DFT results

Crystal & Symmetry & System & experiment & Functional & Result \\
\hline
AsLuSe & Pnma & - & - & r2SCAN & elongation of the equilibrium shape 1.01; flatness of the equilibrium shape 1.73; share of the equilibrium shape on its main form of face 43 %; mean surface energy of the equilibrium shape 0.594 J/m²; formation energy of a 5 nm particle -1.421 eV per atom; sphericity of the equilibrium shape 0.87 \\
Cd4Te3Se & P-43m & (210) surface, ending in half a plane of TeSe over Cd, from the bulk band edges & - & r2SCAN+rVV10 & surface electron affinity 5.0 eV \\
monoclinic palladium diselenide & - & - & PdSe2 (layered pentagonal, Pbca): band gap = 0.5 eV (optical transmission and reflection) & HSE06 & calculated least direct gap 0.75 eV; calculated band gap with spin-orbit coupling 0.70 eV \\
Au$_{2}$Cr & Fmmm & - & - & HSE06 & calculated band gap 0.0 eV \\